DFT results

With r²SCAN, we obtain for triclinic Cu3TiO4 (P-1) a formation energy from the elements of -1.60 eV/atom.

Calculations on tetragonal TaCo2Al (P4/mmm) with r²SCAN (remark: without LO-TO splitting) yield a highest-frequency Γ mode without LO–TO splitting of 358 cm⁻¹.

Calculations on orthorhombic La2SeS2 (Pnma) with HSE06 yield a calculated minimum direct energy gap of 1.47 eV and a ρ of 5.36 g/cm^3.

Calculations on tetragonal ordered Rb0.5K0.5Cl (P4/mmm) with PET-OMAD-S (machine-learned potential) yield an atomic volume of 32.9 A^3/atom.

Calculations on orthorhombic PbLaO2Br(0 1 0) (Cmcm) with band alignment in G0W0 (on r2SCAN's bands) yield a surface G0W0 ionization potential of 7.16 eV and a G0W0 electron affinity of the most stable surface of 2.79 eV.

With r2SCAN, from the Fermi surface, we obtain for orthorhombic Y5AlSn2 (Cmcm) an average plasma frequency ωp of 1.09 eV.

Calculations on triclinic Pr2SiO4(CN2) (P-1) with r2SCAN+rVV10 yield a ρ of 5.13 g/cm^3 and a decomposition energy ΔEd (compound minus competing phases) of -31 meV/atom.

Calculations on hexagonal CsNa2Zn3As3 (P6_3/mcm) with r²SCAN yield a net magnetization of 0.00 μ_B/atom.

Experiment gives unstrained GaSb (zinc blende, F-43m) a highest zone-centre phonon of 225.6 cm⁻¹ (Raman scattering). With PET-MAD-S 1.6 (machine-learned potential), we obtain for zinc-blende GaSb (F-43m) (+2% biaxial strain in the (001) plane) (remark: without LO-TO splitting) a highest-frequency Γ mode without LO–TO splitting of 215 cm⁻¹.

Calculations on trigonal NaPbSnH (P3m1) with r²SCAN yield a formation energy from the elements of -0.05 eV/atom.

With r²SCAN, we obtain for WCrB4 (P6/mmm) a maximum local magnetic moment of 2.34 Bohr magnetons, a saturation magnetic polarisation Js of 0.00 T, an absolute DOS spin polarization at EF of 0.0 % and a magnetic energy difference ΔE = E_other − EFM (lowest-energy other order) of -33.3 meV per magnetic atom.

Calculations on monoclinic ZrMoN2 (C2/m) ((001) plane strained biaxially by +0.8%) with PBEsol yield a longest Mo bond length in the first coordination shell of 2.347 Å and a strain perpendicular to the (001) plane of -0.551 %.